Crystal & Space group & Case & Functional & Remark & Result & expt. \\
\hline
hexagonal Al$_4$C$_4$Si & - & point defect Si$_\text{i}$, at the allowed chemical potentials that minimize its formation energy & r2SCAN with HSE06 band edges & further charges may be stable & defect formation energy with E$_F$ halfway between the VBM and CBM 3.01 eV & - \\
orthorhombic Ir$_{13}$Ni$_3$ & Amm2, No. 38 & - & r2SCAN meta-GGA & - & first-neighbor distance r(Ni–Ir) 2.63 Å; distance between nearest iridium atoms 2.64 Å & - \\
L21 AlCo$_2$Fe & - & under uniaxial strain of +1.5% in the [111] direction & HSE06 hybrid DFT & - & D(E) averaged from about 0.2 eV below to about 0.2 eV above E$_F$ 0.519 states/eV per atom; degree of spin polarisation around E$_F$ -47.62 %; maximum site-projected spin moment 3.187 Bohr magnetons; strain energy per atom 1.997 meV atom⁻¹; uniaxial normal stress (compression negative) 4.126 GPa & CoFe0.5Al0.5 (Pm-3m): ordered moment 2.68 μB (film, 10 nm, for Fe, 300 K, XMCD sum rules) \\
wurtzite-kesterite Ag$_2$S$_4$SiZn & - & p-type conduction & r2SCAN + SOC & - & Seebeck coefficient S at T = 300 K and doping concentration 1e+18 cm⁻³ 517 uV/K; Seebeck coefficient S at T = 300 K and doping concentration 1e+19 cm⁻³ 323 uV/K; Seebeck coefficient S at T = 300 K and doping concentration 1e+20 cm⁻³ 165 uV/K; Seebeck coefficient S at T = 300 K and doping concentration 1e+21 cm⁻³ 94 uV/K & - \\
monoclinic PdSbSn & P2$_1$/c, No. 14 & - & r2SCAN meta-GGA & - & resistivity–mean free path product along the worst axis 50.7 ×10⁻¹⁶ Ω m² & - \\
BaInSi & Imma & - & r2SCAN meta-GGA & - & average QTAIM atomic volume of Ba 28.2 Å^3; average QTAIM atomic volume of In 32.1 Å^3; average QTAIM atomic volume of Si 26.6 Å^3 & - \\
Bi4SnTe7 & P-3m1 & (0001) surface, ending in Te over Bi, Te and Sn and, on the other side, ending in Te over Bi, Te and Bi & r2SCAN+rVV10 & - & average surface energy 0.16 J m⁻²; cleavage energy 19.6 meV/Å^2; average isotropic surface stress (positive = tensile) 0.2 N/m & - \\
tetragonal Pt$_2$Si & I4/mmm, No. 139 & biaxially strained by +2.4% in the (100) plane, cell otherwise fixed & r2SCAN meta-GGA & without LO-TO splitting & highest optical phonon frequency at Γ 295 cm^-1 & - \\
orthorhombic Al$_4$As$_4$Ga$_3$N$_3$ & Imm2, No. 44 & - & DFT (PBEsol) & - & D(E) averaged from about 0.4 eV below to about 0.4 eV above E$_F$ 0.138 states/eV per atom; G$_H$ 47.11 GPa; VRH Young's modulus 122.5 GPa; Poisson's ratio (Voigt–Reuss–Hill average) 0.299; empirical-model Hv 7.114 GPa & - \\
tetragonal AsB$_5$N$_2$P$_2$ & I$\bar{4}$m2, No. 119 & under uniaxial strain of -1% in the [001] direction & DFT (PBEsol) & - & minimum optical phonon frequency ω$_{min}$ at the Γ point (imaginary modes negative) 168.6 cm^-1 & - \\
Ba(OH)Cl & Pnma & - & r2SCAN meta-GGA & - & chlorine 3p occupation number per atom 5.8; Cl 3p-band center vs. VBM (occupied states) -1.33 eV & - \\
tetragonal B$_2$CRh$_2$Tb & I4/mmm, No. 139 & - & r2SCAN meta-GGA & - & ε$_2$ at 0.5 eV excluding the intraband (Drude) term 22; ε$_2$ at 0.75 eV excluding the intraband (Drude) term 26; ε$_2$ at 1 eV excluding the intraband (Drude) term 25; ε$_2$ at 1.25 eV excluding the intraband (Drude) term 22; ε$_2$ at 1.5 eV excluding the intraband (Drude) term 19; ε$_2$ at 2 eV excluding the intraband (Drude) term 17 & - \\
orthorhombic BiPd$_2$Sn & Pmmn, No. 59 & - & r2SCAN+rVV10 & - & formation energy per atom -0.41 eV atom⁻¹ & - \\
orthorhombic CrIr$_4$MnTi$_6$ & Amm2, No. 38 & - & PET-OMat-S (machine-learned potential) & - & volume 14.5 Å3/atom & - \\
VNi6Pt & P-6m2 & - & r2SCAN meta-GGA & - & real dielectric function ε$_1$(633 nm) -11; dielectric loss factor ε″ at 633 nm wavelength 30 & - \\
Cs2UO4 & I4/mmm & - & r2SCAN meta-GGA & - & bulk modulus K 47 GPa & - \\
orthorhombic BaLaSi$_2$ & Cmcm, No. 63 & - & r2SCAN meta-GGA & - & density of states at the Fermi level 0.22 per eV per atom & - \\
monoclinic H$_4$LaNO$_8$S$_2$ & P2$_1$/m, No. 11 & - & r2SCAN meta-GGA & - & nitrogen 2p occupation number per atom 4.2; N 2p-band center vs. VBM (occupied states) -7.09 eV; hydrogen 1s occupation number per atom 0.4; H 1s-band center vs. VBM (occupied states) -7.18 eV; lanthanum 5d occupation number per atom 1.1; La 5d-band center vs. VBM (occupied states) -4.04 eV & - \\
YZn3Ga2 & Immm & - & r2SCAN meta-GGA & - & formation energy per atom -0.35 eV atom⁻¹ & - \\
tetragonal HfSnZr$_2$ & P4/mmm, No. 123 & - & r2SCAN meta-GGA & - & hafnium electric field gradient (V$_{zz}$) -22.8 ×10²¹ V/m²; EFG asymmetry parameter η at the Hf site 0.00; abs(C$_Q$) for Hf 1854 MHz; highest NQR transition frequency for Hf 397 MHz; zirconium electric field gradient (V$_{zz}$) -6.94 ×10²¹ V/m²; EFG asymmetry parameter η at the Zr site 0.26 & - \\
WB$_2$/GaAs (001) interface & - & - & r2SCAN meta-GGA & - & energy per unit interface area 1.77 J m⁻² & - \\
rhombohedral K$_4$N$_8$Pa$_3$Ta & R$\bar{3}$m, No. 166 & - & r2SCAN meta-GGA & - & E$_{hull}$ 65 meV atom⁻¹; cohesion energy 5.57 eV atom⁻¹; D$_{calc}$ 7.07 g cm⁻³; formation enthalpy with spin-orbit coupling -1.290 eV atom⁻¹ & - \\
C28H24O4 & P-1 & - & r2SCAN+rVV10 & - & electron band mass 6.70 m_0 & - \\
monoclinic AlAu$_6$Hf & C2/m, No. 12 & - & r2SCAN meta-GGA & - & hafnium 5d occupation number per atom 3.1; centroid of the occupied Hf 5d PDOS (E$_F$ = 0) -3.54 eV; gold 5d occupation number per atom 9.6; centroid of the occupied Au 5d PDOS (E$_F$ = 0) -5.23 eV; aluminum 3p occupation number per atom 2.6; centroid of the occupied Al 3p PDOS (E$_F$ = 0) -4.36 eV & - \\
hexagonal ClO$_{12}$P$_3$Sr$_5$ & P6$_3$/m, No. 176 & (0001)-oriented surface & r2SCAN meta-GGA & - & surface energy γ 0.75 J m⁻² & - \\
HfCo4Au & F-43m & - & r2SCAN meta-GGA & - & ε$_2$ at 0.5 eV excluding the intraband (Drude) term 84; ε$_2$ at 0.75 eV excluding the intraband (Drude) term 72; ε$_2$ at 1 eV excluding the intraband (Drude) term 56; ε$_2$ at 1.25 eV excluding the intraband (Drude) term 32; ε$_2$ at 1.5 eV excluding the intraband (Drude) term 31; ε$_2$ at 2 eV excluding the intraband (Drude) term 18 & - \\
cubic Ag (100)/cubic Ba$_2$MgWO$_6$ (100) interface & - & - & r2SCAN+rVV10 with HSE06 band edges & this method failed a lab check: a barrier's change between two metals on one substrate & E$_c$ − E$_F$ at the interface 0.525 eV; E$_F$ − E$_v$ at the interface 3.76 eV & - \\
NiGeP & P21/c & - & PBEsol+DMFT at 600 K with a fixed double counting & - & magnetic-ion character at the poorer band edge in DMFT, set to 0 if gapless or if a wide band determines the gap 0.00 % & - \\
YAgGa & P-6m2 & - & r2SCAN meta-GGA & - & silver electric field gradient (V$_{zz}$) 15.8 ×10²¹ V/m²; EFG asymmetry parameter η at the Ag site 0.00; gallium electric field gradient (V$_{zz}$) 7.96 ×10²¹ V/m²; EFG asymmetry parameter η at the Ga site 0.00; abs(C$_Q$) for Ga 32.9 MHz; highest NQR transition frequency for Ga 16.5 MHz & - \\
orthorhombic BeF$_4$H$_4$LiN & Pna2$_1$, No. 33 & conduction-band electrons & r2SCAN + SOC & - & peak τ-scaled power factor σS²/τ at 300 K 3.4 ×10¹⁰ W/(m K² s); peak τ-scaled power factor σS²/τ at 600 K 9.4 ×10¹⁰ W/(m K² s); peak τ-scaled power factor σS²/τ at 900 K 18 ×10¹⁰ W/(m K² s) & - \\
monoclinic Cu$_3$Pt$_2$Zn$_4$ & C2/m, No. 12 & - & r2SCAN meta-GGA & - & average QTAIM atomic volume of Pt 19.3 Å^3; average QTAIM atomic volume of Cu 11.8 Å^3; average QTAIM atomic volume of Zn 11.2 Å^3 & - \\
orthorhombic Ba$_3$Pd$_4$Sb$_4$ & Pmmm, No. 47 & - & r2SCAN+rVV10 & - & G 28.6 GPa; Young's modulus (Y) 75.0 GPa; negative ratio of transverse to axial strain 0.31; D$_{calc}$ 7.40 g cm⁻³; bulk modulus 64.8 GPa; universal anisotropy index (5G_V/G$_R$ + K$_V$/K$_R$ − 6) 0.27 & - \\